| Compound | Symmetry | Case | Method | Remark | Result | lab value |
|---|---|---|---|---|---|---|
| BaF2 | #129 | - | hybrid DFT (HSE06) | - | lattice constant a 4.048 Å; lattice constant c 6.736 Å; density 5.276 g/cm³; mean distance to the nearest neighbour 2.608 Å; shortest distance from Ba to its first shell of neighbours 2.596 Å; longest distance from Ba to its first shell of neighbours 2.987 Å | BaF2 (fluorite, Fm-3m): density = 4.88 g/cm³ (single crystal, theoretical (X-ray) density) |
| La3CoGaS7 | P63 | (11-20) surface, ending in half a plane of S over half a plane of Co2Ga2S2, half a plane of S, La, 2 S, S, LaS, La, La, LaS, S, 2 S, La and 2 S, from the bulk band edges | DFT (r2SCAN) | - | surface electron affinity 4.53 eV | - |
| AlBiLiO6Sc | #146 | +3% uniaxial strain along [1-100], other dimensions held | hybrid DFT (HSE06) | - | computed band gap 2.63 eV | - |
| CdSb2Sr2 | #36 | +1% uniaxial strain along [001], other dimensions held | DFT (r2SCAN) | - | lowest optical phonon at the zone centre (negative if imaginary) 51.74 cm⁻¹ | - |
| film of Cmc21 Mg2PN3(100) on Pnma NdRhO3(011) | - | - | r²SCAN+rVV10 | - | work of separation 2.55 J/m²; shortest distance across 1.97 Å; interface dipole -1.03 eV | - |
| Ca5CdCu2 | #140 | - | DFT (r2SCAN) | - | reflectance (450 nm) 66 %; reflectance (550 nm) 71 %; reflectance (633 nm) 73 %; reflectance (650 nm) 73 % | - |
| zinc-blende MnSe | F-43m | - | PBEsol+DMFT | - | largest lasting moment of a d shell in the paramagnet 4.816 μB; largest instantaneous moment of a d shell 4.835 μB | - |
| weberite-type O7TaY3 | #20 | temperature: 300 | Boltzmann equation in the hybrid HSE06 | - | mean lattice thermal conductivity at 300 K by the Boltzmann equation in HSE06 3.02 W/(m K); lattice thermal conductivity in its worst direction at 300 K by the Boltzmann equation in HSE06 2.44 W/(m K); ratio of the best direction's lattice thermal conductivity to the worst's at 300 K by the Boltzmann equation in HSE06 1.64; mean width of the phonons, as a share of their frequency, in HSE06 at 300 K 3.6 %; share of the lattice thermal conductivity that is tunnelling between modes in HSE06 at 300 K 21 % | - |
| MgOScY2 | #123 | (110) facet, terminated by a half-occupied layer of Y, with ScMgO beneath | DFT (r2SCAN) | - | work function 3.08 eV | - |
| PdS2 | #12 | valence-band holes | r²SCAN + spin-orbit coupling | The undoped crystal's own electrons and holes change the coefficient by 10 μV/K or more up to 10¹⁹ per cm³ at 300 K, up to 10²⁰ at 600 K and up to 10²⁰ at 900 K, and the second set's often at heavier doping and lower temperature too. Those values, of which some even have their sign reversed, hang on the gap, and on giving electrons and holes the same relaxation time. r2SCAN usually makes a gap too narrow. HSE06 gives these bands a gap of 0.84 eV | Seebeck coefficient at 300 K (doping 1e+18 per cm³) 40 μV/K; Seebeck coefficient at 300 K (doping 1e+19 per cm³) 331 μV/K; Seebeck coefficient at 300 K (doping 1e+20 per cm³) 177 μV/K; Seebeck coefficient at 300 K (doping 1e+21 per cm³) 45 μV/K | - |
| Ag9La3Pd2 | #71 | - | DFT (r2SCAN) | - | energy of formation -0.31 eV per atom | - |
| Ag6CaMg5 | #71 | - | DFT (r2SCAN) | - | permittivity at 633 nm (ε1) -22; permittivity at 633 nm (ε2) 9.5 | - |
| Ba2N4TiZr | #99 | - | DFT (r2SCAN) | - | mean on site force constant (Ba) 84 N/m; mean on site force constant (Zr) 388 N/m; mean on site force constant (Ti) 357 N/m; mean on site force constant (N) 180 N/m | - |
| LiNbO3-type O3PbZn | - | - | DFT (r2SCAN) | - | nearest neighbours (Zn–O) 2.02 Å; nearest neighbours (Pb–O) 2.14 Å | - |
| O6Pb2SbSc | #44 | (100) facet | DFT (r2SCAN) | - | surface ionization energy 6.11 eV | - |
| AgNiO2 | #10 | - | DFT (PBEsol) | - | density of states within about 0.4 eV of the Fermi level 0.474 states/eV per atom; highest zone-centre vibration of the computed cell 648.9 cm⁻¹ | - |
| BaGeSb2 | #122 | start: HSE06 | G0W0 from HSE06 with spin-orbit coupling | - | margin of the class by G0W0 0.52 eV; inversion energy by G0W0 (negative if inverted) 0.52 eV; lasting inversion energy by G0W0 0.52 eV | - |
| P-4m2 AlInAs2(100) [zincblende (110)]/Cmcm Gd3NbO7(100) | - | - | r²SCAN+rVV10 with HSE06 band edges | 4f levels left out | valence offset (film less substrate) 2.22 eV; conduction offset (film less substrate) -0.640 eV | - |
| CaCrLaO6Ta | #7 | - | r²SCAN+U | - | largest spin moment within a sphere 3.05 μB; best other order less best altermagnet -4.3 meV per magnetic atom | - |
| Ba2BiPuO6 | C2/m | - | r²SCAN+U | - | energy above hull 0.0 meV/atom; density 8.07 g/cm³ | - |
| BeZnTeS | Pm | - | SG4 | doubtful | mean electronic relative permittivity 7.298; long-wavelength refractive index (mean over directions) 2.701 | - |
| Cu2EuF8Na | #97 | - | r²SCAN+U | - | quadrupole coupling size (Cu) 90.1 MHz; highest NQR line (Cu) 45.1 MHz; field gradient Vzz (F) 8.19 ×10²¹ V/m²; field gradient's asymmetry (F) 0.32 | - |
| GaAs | P42/mnm | - | r²SCAN+rVV10 | - | hole mass (in the ab plane) 0.41 m_e; hole mass (along c) 0.86 m_e | GaAs (F-43m): hole mass = 0.45 m_e (valence band mass) |
| Na5Al3F14 | P4/mnc | - | optB88-vdW | - | volume 11.7 Å³ per atom | volume = 11.63 Å³/atom (diffraction) |